What is the electron affinity of ruthenium? It is 101 kJ/mol. For rhodium, the electron affinity is 110 kJ/mol. For palladium, the electron affinity is 54 kJ/mol. For silver, the electron affinity is 126 kJ/mol. Cadmium has no positive electron affinity: its atomic anion is unbound. The element indium has an electron affinity of 37 kJ/mol. Tables give the electron affinity of tin as 107 kJ/mol. The element antimony has an electron affinity of 101 kJ/mol. The electron affinity of the tellurium atom is 190 kJ/mol. Iodine's electron affinity is 295 kJ/mol.